Simulation summary

1. Li5Hg2Bi5 (I4mm): r²SCAN+rVV10 volume per atom 23.5 Å³/atom
2. Lu₄O₅Se (P3̄m1, #164): r²SCAN+rVV10 volume per atom 14.2 Å³/atom
3. hcp Y (P6₃/mmc, #194), under biaxial strain of +0.75% in the (112̄0) plane: MEAM (force field) volume per atom 33.5 Å³/atom; vs observed: unstrained Y (P63/mmc): volume = 33.79 Å³/atom (diffraction)
4. HfNbSi (Pnma, #62): DFT (PBEsol) volume per atom 17.3 Å³/atom
5. alpha-CdP₂: HSE06+D3 volume per atom 22.4 Å³/atom; vs observed: volume = 23.07 Å³/atom (diffraction)
6. CeNH (P4/nmm): r²SCAN+rVV10 volume per atom 14.2 Å³/atom
7. Ni₃InN (Pm3̄m, #221): DFT-LDA volume per atom 10.8 Å³/atom
8. PbSe (R3m, #160): DFT (PBE) volume per atom 36.7 Å³/atom; vs observed: PbSe (Fm-3m): volume = 28.67 Å³/atom (298 K, diffraction)